DFT results

[Boltzmann equation in PET-MAD, on a structure that the potential relaxed and DFT didn't] lanthanum oxytelluride (space group No. 164), temperature: 300: share of the lattice thermal conductivity that is tunnelling between modes at 300 K by the Boltzmann equation in a learned potential = 2.00 %, share of the heat-carrying phonons' scattering that is by four-phonon collisions at 300 K by the Boltzmann equation in a learned potential = 7.0 %, free path beyond which half of the heat is carried at 300 K by the Boltzmann equation in a learned potential = 26.2 nm, lattice thermal conductivity along a at 300 K by the Boltzmann equation in a learned potential = 6.70 W/(m K), lattice thermal conductivity along b at 300 K by the Boltzmann equation in a learned potential = 6.70 W/(m K), lattice thermal conductivity along c at 300 K by the Boltzmann equation in a learned potential = 8.51 W/(m K)
[Boltzmann equation in PET-MAD, on a structure that the potential relaxed and DFT didn't] IrSbTe (space group P213), temperature: 300, grain: 50: share of the lattice thermal conductivity that is tunnelling between modes at 300 K by the Boltzmann equation in a learned potential = 0.45 %, share of the heat-carrying phonons' scattering that is by four-phonon collisions at 300 K by the Boltzmann equation in a learned potential = 4.0 %, free path beyond which half of the heat is carried at 300 K by the Boltzmann equation in a learned potential = 79.9 nm, lattice thermal conductivity along a at 300 K by the Boltzmann equation in a learned potential = 17.04 W/(m K), lattice thermal conductivity along b at 300 K by the Boltzmann equation in a learned potential = 17.04 W/(m K), lattice thermal conductivity along c at 300 K by the Boltzmann equation in a learned potential = 17.04 W/(m K)
[Boltzmann equation in PET-OMAD, on a structure that the potential relaxed and DFT didn't] Y2Hf3N6 (space group No. 12), temperature: 300: share of the lattice thermal conductivity that is tunnelling between modes at 300 K by the Boltzmann equation in a learned potential = 17.29 %, share of the heat-carrying phonons' scattering that is by four-phonon collisions at 300 K by the Boltzmann equation in a learned potential = 14.0 %, free path beyond which half of the heat is carried at 300 K by the Boltzmann equation in a learned potential = 3.4 nm, lattice thermal conductivity along a at 300 K by the Boltzmann equation in a learned potential = 2.25 W/(m K), lattice thermal conductivity along b at 300 K by the Boltzmann equation in a learned potential = 2.37 W/(m K), lattice thermal conductivity along c at 300 K by the Boltzmann equation in a learned potential = 2.80 W/(m K)
[Boltzmann equation in PET-MAD, on a structure that the potential relaxed and DFT didn't] AlGe (space group No. 61), temperature: 300: share of the lattice thermal conductivity that is tunnelling between modes at 300 K by the Boltzmann equation in a learned potential = 2.49 %, share of the heat-carrying phonons' scattering that is by four-phonon collisions at 300 K by the Boltzmann equation in a learned potential = 7.0 %, free path beyond which half of the heat is carried at 300 K by the Boltzmann equation in a learned potential = 104.7 nm, lattice thermal conductivity along a at 300 K by the Boltzmann equation in a learned potential = 7.07 W/(m K), lattice thermal conductivity along b at 300 K by the Boltzmann equation in a learned potential = 7.37 W/(m K), lattice thermal conductivity along c at 300 K by the Boltzmann equation in a learned potential = 5.43 W/(m K)
[Boltzmann equation in PET-MAD, on a structure that the potential relaxed and DFT didn't] silica (space group No. 167), temperature: 300: share of the lattice thermal conductivity that is tunnelling between modes at 300 K by the Boltzmann equation in a learned potential = 5.00 %, share of the heat-carrying phonons' scattering that is by four-phonon collisions at 300 K by the Boltzmann equation in a learned potential = 4.0 %, free path beyond which half of the heat is carried at 300 K by the Boltzmann equation in a learned potential = 160.3 nm, lattice thermal conductivity along a at 300 K by the Boltzmann equation in a learned potential = 17.85 W/(m K), lattice thermal conductivity along b at 300 K by the Boltzmann equation in a learned potential = 17.85 W/(m K), lattice thermal conductivity along c at 300 K by the Boltzmann equation in a learned potential = 21.31 W/(m K); vs experimental value: SiO2 (P3121): thermal conductivity 10.8 W/(m K) (along c, 295 K, beam-offset square-pulsed source thermoreflectance); SiO2 (quartz, P3121): thermal conductivity 6.7 W/(m K) (single crystal, in the basal plane, 298 K)
[Boltzmann equation in PET-MAD, on a structure that the potential relaxed and DFT didn't] wurtsalt ZnZrN2, temperature: 300: share of the lattice thermal conductivity that is tunnelling between modes at 300 K by the Boltzmann equation in a learned potential = 2.53 %, share of the heat-carrying phonons' scattering that is by four-phonon collisions at 300 K by the Boltzmann equation in a learned potential = 8.2 %, free path beyond which half of the heat is carried at 300 K by the Boltzmann equation in a learned potential = 19.3 nm, lattice thermal conductivity along a at 300 K by the Boltzmann equation in a learned potential = 8.99 W/(m K), lattice thermal conductivity along b at 300 K by the Boltzmann equation in a learned potential = 8.99 W/(m K), lattice thermal conductivity along c at 300 K by the Boltzmann equation in a learned potential = 7.89 W/(m K)
[Boltzmann equation in PET-MAD, on a structure that the potential relaxed and DFT didn't] Be2PN3 (space group No. 36), temperature: 300: share of the lattice thermal conductivity that is tunnelling between modes at 300 K by the Boltzmann equation in a learned potential = 0.21 %, share of the heat-carrying phonons' scattering that is by four-phonon collisions at 300 K by the Boltzmann equation in a learned potential = 3.0 %, free path beyond which half of the heat is carried at 300 K by the Boltzmann equation in a learned potential = 121.8 nm, lattice thermal conductivity along a at 300 K by the Boltzmann equation in a learned potential = 87.87 W/(m K), lattice thermal conductivity along b at 300 K by the Boltzmann equation in a learned potential = 109.32 W/(m K), lattice thermal conductivity along c at 300 K by the Boltzmann equation in a learned potential = 136.27 W/(m K)
[Boltzmann equation in PET-OMAD, on a structure that the potential relaxed and DFT didn't] Mg2TaN3 (space group No. 36), temperature: 300: share of the lattice thermal conductivity that is tunnelling between modes at 300 K by the Boltzmann equation in a learned potential = 0.51 %, share of the heat-carrying phonons' scattering that is by four-phonon collisions at 300 K by the Boltzmann equation in a learned potential = 2.7 %, free path beyond which half of the heat is carried at 300 K by the Boltzmann equation in a learned potential = 150.0 nm, lattice thermal conductivity along a at 300 K by the Boltzmann equation in a learned potential = 26.63 W/(m K), lattice thermal conductivity along b at 300 K by the Boltzmann equation in a learned potential = 27.06 W/(m K), lattice thermal conductivity along c at 300 K by the Boltzmann equation in a learned potential = 32.28 W/(m K)
[Boltzmann equation in PET-MAD, on a structure that the potential relaxed and DFT didn't] magnesium metagermanate (space group No. 15), temperature: 300: share of the lattice thermal conductivity that is tunnelling between modes at 300 K by the Boltzmann equation in a learned potential = 3.95 %, share of the heat-carrying phonons' scattering that is by four-phonon collisions at 300 K by the Boltzmann equation in a learned potential = 2.7 %, free path beyond which half of the heat is carried at 300 K by the Boltzmann equation in a learned potential = 61.2 nm, lattice thermal conductivity along a at 300 K by the Boltzmann equation in a learned potential = 10.12 W/(m K), lattice thermal conductivity along b at 300 K by the Boltzmann equation in a learned potential = 9.22 W/(m K), lattice thermal conductivity along c at 300 K by the Boltzmann equation in a learned potential = 16.96 W/(m K)